Crystal	Space group	System	Theory	Remark	Calculated bandgap [eV]	observed
MnCo2Ni	P4/mmm	-	r²SCAN	doubtful: it relaxed to a cell whose proportions differ from the given one's by over 8%	0.00	-
KTlGe2H6	#6	-	DFT-LDA	-	1.62	-
HfTi3W2Al2	#224	-	GGA-PBEsol	-	0.00	-
Cu3CrO6	R-3	-	HSE	-	0.79	-
high quartz (SiO2)	-	-1.2% uniaxial strain parallel to [0001]	r²SCAN	-	6.31	unstrained SiO2 (phase not stated): band gap 9.0 eV (indirect)
Cd2Si2AsP3	P-4	-	HSE	-	1.88	-
Zr3Mo	#65	in the Ta3Mo lattice	r²SCAN	-	0.00	-
Cu2HgSnTeS3	#8	-	r²SCAN	-	0.00	-
Sr3PbZr4(AsO4)8	C2	-	GGA-PBEsol	-	3.64	-
KSrBiI6	P312	-	DD-PBE0	-	4.47	-
Rb3Na3MnBr8	#166	-	HSE	-	4.55	-
Tl2TeI6	#14	-	AM05	-	1.71	optical gap 1.47 eV (optical)